Computed values

At the a Pourbaix diagram (r2SCAN+rVV10, with tabulated energies of ions and oxides) level, rhombohedral BiAlO3 shows a maximum fraction of atoms other than O and H dissolved or released as gas at pH 7 between −0.7 and 0.7 V of 25 % and a maximum Pourbaix decomposition energy at pH 7 from −0.7 to 0.7 V of 0.67 eV atom⁻¹.
At the r2SCAN meta-GGA level, α-ZnP2O6 shows a ρ of 3.63 g/cm³, an energy above the convex hull of competing phases of -37 meV/atom and an E_coh of 5.03 eV atom⁻¹. In the lab, ZnP2O6 (amorphous) shows a density of 2.88 g/cm³ (melt-quenched glass).
At the r2SCAN+rVV10 level, AgBi2F12 (P-1) shows a spin polarisation of the current along its most favourable direction of 0.0 %, a maximum altermagnetic spin splitting of 0.00 eV and an average altermagnetic (AM) splitting of opposite-spin bands of 0.000 eV.
According to r2SCAN+rVV10, CaBeO2 (I-42d) has a ρ of 3.37 g/cm³, an energy above the convex hull of competing phases of 185 meV/atom and an E_coh of 5.92 eV atom⁻¹.
At the r2SCAN meta-GGA level, Rb3Au7 (Cmmm) shows a ρ of 9.85 g/cm³, an energy above the convex hull of competing phases of -24 meV/atom, an E_coh of 2.93 eV atom⁻¹ and a density of states at the Fermi level of 0.21 per eV per atom.
At the PBEsol with the coupling to phonons level, La6InGa (P4/mmm) shows a γ of 80.53 mJ/(mol K²).
According to GGA-PBEsol, rock-salt KI (at 4 GPa) has an arithmetic mean of the Voigt and Reuss shear moduli of 8.65 GPa, a VRH Young's modulus of 23.67 GPa, an elastic modulus C11 of 75.55 GPa, an elastic modulus C12 of 7.24 GPa and an elastic modulus C44 of 1.64 GPa. As measured, KI (Fm-3m) at ambient pressure has a Young's modulus of 14 GPa, a C11 of 26.7 GPa (single crystal, 293 K, ultrasonic) and a C12 of 4.3 GPa (adiabatic). As measured, KI (cubic, Fm-3m) at ambient pressure has a C44 of 3.7 GPa (single crystal, 298 K). As measured, KI (rock salt, Fm-3m) at ambient pressure has a shear modulus of 5.91 GPa (single crystal, 300 K, Hill average of single-crystal constants, ultrasonic pulse).
At the r2SCAN+rVV10 level, LiN3 (C2/m) shows a ρ of 1.95 g/cm³, an energy above the convex hull of competing phases of 51 meV/atom and an E_coh of 4.22 eV atom⁻¹. In experiments on LiN3 (C2/m), the density is 1.83 g/cm³ (monoclinic).
At the r2SCAN meta-GGA level, stannite-type CuMn2InSe4 (I-42m) shows a ρ of 5.08 g/cm³, an energy above the convex hull of competing phases of 5 meV/atom and an E_coh of 3.60 eV atom⁻¹.
According to r2SCAN+U, Fe2OF4 (Ima2) has a maximum on-site magnetic moment of 4.07 μB, a magnetization of 0.00 T and an energy of the lowest non-ferromagnetic order relative to the ferromagnetic state of -222 meV per magnetic atom.
According to r2SCAN+U, SrCr2O4 (Fd-3m) has a volume of 12.5 Å³/atom. Experimentally, SrCr2O4 (Pmmn) has a volume of 12.51 Å³/atom (diffraction).
According to r2SCAN meta-GGA, matlockite-type BaClF (P4/nmm) has a magnetic moment of 0.00 μ_B/atom.
According to HSE06 hybrid DFT, rutile TiO2 (P42/mnm) (remark: without LO-TO splitting) has a highest optical phonon frequency at Γ of 829 cm^-1. Measurements on TiO2 (P42/mnm) find a highest zone-centre phonon of 826 cm⁻¹ (rutile, single crystal, B2g mode).
According to r2SCAN+U, CsCoCrCl6 (F-43m) has a ρ of 3.27 g/cm³ and an energy above the convex hull of competing phases of 177 meV/atom.
At the GGA-PBEsol level, GeSi3 (P3m1) (-1.6% biaxial strain in the (0001) plane) (remark: doubtful: the gap is so narrow that the bands may be inverted) shows a direction-averaged hole mass mh (harmonic mean) of 0.212 m₀.
According to PET-OMAD-S (machine-learned potential), Al4As3N (P-43m) has a bulk modulus K of 89 GPa.